First-principles data

r2SCAN+rVV10 with HSE06 band edges run on cubic GaN(110)/eulytite-type Bi4Ge3O12(110) heterojunction finished: valence band lineup (GaN measured from Bi4Ge3O12) = 1.43 eV
DFT (r2SCAN) run on ordered Hf0.5Zr0.5O2 (space group Pc), (Ta_Hf + La_Zr) complex, modeled as an ordered alloy finished: metastable (1−/2−) level relative to the valence band maximum = 4.31 eV, metastable (2−/3−) level relative to the valence band maximum = 4.35 eV
r2SCAN+SOC run on AgPt8 (space group I4/mmm) finished: theoretical band-gap energy = 0.00 eV
r2SCAN+rVV10 run on La4Sr3Te8 (space group C2/m) finished: product of resistivity and electron mean free path along the least favourable axis = 43.7 ×10⁻¹⁶ Ω m²
r2SCAN+rVV10 run on ZnGe2Cl6 (space group C2/c) finished: principal EFG component Vzz at the Zn site = -1.21 ×10²¹ V/m², electric field gradient asymmetry η at the zinc nucleus = 0.93, magnitude of the Zn quadrupole coupling constant = 3.57 MHz, highest Zn NQR frequency = 0.955 MHz, principal EFG component Vzz at the Ge site = -10.2 ×10²¹ V/m², electric field gradient asymmetry η at the germanium nucleus = 0.25
r2SCAN+rVV10 run on Cs2LiTlCl6 (space group Fm-3m) finished: mean net atomic charge of Cs from Bader analysis = 0.88 e, mean net atomic charge of Li from Bader analysis = 0.92 e, mean net atomic charge of Tl from Bader analysis = 1.41 e, mean net atomic charge of Cl from Bader analysis = -0.68 e
DFT (r2SCAN) run on Y2Co2In3 (space group C2/m) finished: electronic density of states at the Fermi level N(EF) = 0.52 per eV per atom
DFT (LDA) run on NbHf3CN3 (space group Amm2) (remark: doubtful: it includes the strain energy of another functional's geometry) finished: enthalpy of formation = -1.74 eV per atom
DFT (r2SCAN) run on La2NiGa7 (space group P-4m2) finished: ε2 at 0.5 eV excluding the intraband (Drude) term = 69, ε2 at 0.75 eV excluding the intraband (Drude) term = 59, ε2 at 1 eV excluding the intraband (Drude) term = 42, ε2 at 1.25 eV excluding the intraband (Drude) term = 36, ε2 at 1.5 eV excluding the intraband (Drude) term = 39, ε2 at 2 eV excluding the intraband (Drude) term = 26
DFT (r2SCAN) run on Ga3AgY (space group I-4m2) finished: ε2 at 0.5 eV excluding the intraband (Drude) term = 49, ε2 at 0.75 eV excluding the intraband (Drude) term = 30, ε2 at 1 eV excluding the intraband (Drude) term = 33, ε2 at 1.25 eV excluding the intraband (Drude) term = 30, ε2 at 1.5 eV excluding the intraband (Drude) term = 33, ε2 at 2 eV excluding the intraband (Drude) term = 20
DFT (PBEsol) run on TaB2 (space group Pmmn) finished: bulk elastic modulus = 260 GPa; vs experimental value: TaB2 (AlB2-type hexagonal, P6/mmm): bulk modulus = 336.3 GPa (powder, equation of state from high-pressure X-ray diffraction)
AMSET (on r2SCAN's bands) run on BeGeAsP (space group Cc) finished: electron mobility in the cell = 662.1 cm²/(V s), hole drift mobility in the PV cell = 615.5 cm²/(V s)
r2SCAN+rVV10 run on CsK2TeCl (space group Cmcm) finished: electron band mass = 0.37 mₑ
r2SCAN+rVV10 run on L21 Co2FeAl(110)/cubic ZnAl2O4(110) (remark: this method failed a lab check: work of separation) finished: work of separation (WoS) = 1.38 J/m²
hybrid DFT (HSE06) run on PaAcSr2As4 (space group P2/m) finished: theoretical band-gap energy = 0.68 eV
DFT (r2SCAN) run on Zn2AgMg2 (space group C2/c) finished: optical absorption per unit volume of a small spherical particle in water between 400 and 700 nm = 8.5 μm²/μm³, optical absorption per unit volume of a small spherical particle in water between 700 and 1350 nm = 2.7 μm²/μm³
DFT (PBEsol) run on Ca3SeC3 (space group P-6m2) finished: lowest optical phonon frequency at Γ (imaginary shown as negative) = 77.42 cm^-1, direction-averaged optical dielectric constant = 5.883, directionally averaged long-wavelength refractive index = 2.425
DFT (r2SCAN) run on YOF (space group P21/c) finished: stiffness matrix element C44 = 57.9 GPa, stiffness matrix element C55 = 42.4 GPa, stiffness matrix element C66 = 60.3 GPa, stiffness matrix element C15 = 24.0 GPa, stiffness matrix element C25 = -0.1 GPa, stiffness matrix element C35 = -6.9 GPa
r2SCAN+rVV10 run on SnZnSbP (space group Cc) finished: theoretical dE_g^dir/d ln V = -5.12 eV, modulus of hydrostatic compression = 61.4 GPa
r2SCAN with HSE06 band edges run on CsK2Ho(PO4)2 (space group P-3m1), interstitial O (remark: 4f levels left out) finished: (1+/0) level relative to the valence band maximum = 1.36 eV, (1+/0) level's depth below the conduction band minimum = 5.44 eV, (0/1−) level relative to the valence band maximum = 3.66 eV, (0/1−) level's depth below the conduction band minimum = 3.15 eV, (1−/2−) level relative to the valence band maximum = 3.87 eV, (1−/2−) level's depth below the conduction band minimum = 2.94 eV
DFT (PBEsol) run on BiAuRb2 (space group Cmcm) finished: volume = 38.2 Å3/atom
DFT (r2SCAN) run on FePd5Pt2 (space group Pbam) finished: total DOS at the Fermi energy calculated with SOC = 0.88 per eV per atom
DFT (r2SCAN) run on hexagonal perovskite Nb4Ba5O15, T = 300 K finished: κph ∥ a = 2.9 W/m·K, phonon thermal conductivity along b = 2.9 W/m·K, lattice part of the thermal conductivity along c = 2.1 W/m·K
DFT (r2SCAN) run on amorphous Si52Al48 oxynitride with 30% N (remark: a learned potential made the glass) finished: static relative permittivity = 7.36
DFT (r2SCAN) run on RhAsSe (space group P2_13) finished: As–Se nearest-neighbor distance = 2.43 angstrom, Rh–As nearest-neighbor distance = 2.46 angstrom
DFT (r2SCAN) run on Cs3B6H12Se4Br (space group P6_3mc) finished: dimensionless Fröhlich coupling strength for electrons = 6.77, Fröhlich electron-phonon coupling parameter for holes = 13.9, average energy of the polar longitudinal-optic modes = 14 meV
hybrid DFT (HSE06) run on zircon-type ZrSiO4, (H_i + V_O) complex finished: association energy for Fermi level at the valence band maximum (positive = bound) = -0.13 eV, association energy for Fermi level at the host's own trapped electron's level (positive = bound) = 0.76 eV, association energy for neutral pair from neutral constituents (positive = bound) = 2.33 eV
DFT (r2SCAN) run on SrSbF7 (space group P-1) finished: modulus of rigidity = 13.8 GPa, modulus of elasticity = 36.7 GPa, Poisson's ratio = 0.33, theoretical density = 4.24 g cm⁻³, modulus of hydrostatic compression = 33.3 GPa, elastic anisotropy (universal index) = 3.3
DFT (r2SCAN) run on MnCu6La4S10 (space group P-1), (1-13) surface plane, outermost layer a half layer of S, subsurface a half layer of S and La finished: position of filled surface states above the valence band edge = 0.30 eV, mean tensile surface stress (τ11 + τ22)/2 = 0.5 N/m
DFT (r2SCAN) run on IrPSe (space group P2_13) finished: volume = 16.5 Å3/atom
hybrid DFT (HSE06) run on S24AsI3 (space group R3m) finished: theoretical band-gap energy = 2.87 eV; vs experimental value: band gap = 2.31 eV
DFT (r2SCAN) run on ZnIr3Y3 (space group Cmcm) finished: enthalpy of formation = -0.84 eV per atom